Computed values

1. Cu2Cr3SbSe8 in R-3m, spins parallel: OFR2 volume 20.5 Å³/atom
2. Bi3SnPt2 in No. 6: r2SCAN+rVV10 volume 25.5 Å³/atom
3. C13H16Ru in No. 19: rVV10 volume 8.4 Å³/atom; vs experimental value: volume 8.90 Å³/atom (150 K, diffraction)
4. LaMg2GaO5 in C2/m: DFT (r2SCAN) volume 11.9 Å³/atom
5. Cr2Mo2V3 in No. 12: DFT (r2SCAN) volume 13.6 Å³/atom
6. Ti3Nb2N5 in No. 187: PET-OMat-S (machine-learned potential) volume 10.4 Å³/atom
7. SnZnMgF6 in No. 149: DFT (r2SCAN) volume 13.8 Å³/atom
8. LaIrPtIn5 in Imm2: DFT (r2SCAN) volume 22.8 Å³/atom